Crystal	Symmetry	System	Theory	Remark	max. atomic spin moment m_s [μB]	experimental value
Mg3VO4	Cmmm	-	revTPSS	-	2.387	-
La2NiPtO6	P21/c	(010) surface, 8.5 Å film	r2SCAN+rVV10	-	1.620	-
HoBi2O4Cl	P4/mmm	-	Hartree-Fock	-	4.007	-
monoclinic Mg₆Cd₉BiSe₁₄	Cm	-	PBEsol+D3(BJ)	-	0.186	-
KVS2O8	C2/m	-	HSE06	-	1.866	-
Ba2LaRuO6	P-1	-	r2SCAN+D3(BJ)	not the ground state	1.814	ordered moment 1.96 μB (powder, for Ru, neutron diffraction)
hexagonal WVTe₄	P-6m2	-	GGA-PBEsol	-	1.269	-
tetragonal PuRu₂Si₂	I4/mmm	(100) slab, slab thickness = 6.1 Å	LDA	doubtful: the result may have an error that comes from the set-up or the analysis	4.981	-
InNiO3	R3c	(11-20) surface, 5.2 Å film	r2SCAN+rVV10	-	0.899	-
rhombohedral BaMoCl₆	R-3	-	r²SCAN	-	1.659	-
rhombohedral Sc₂VAlO₆	R3	-	r2SCAN+rVV10	-	1.584	-
Rb2Li2RhO4	C2/m	on the lattice of K2Li2RhO4	HSE06	-	0.615	-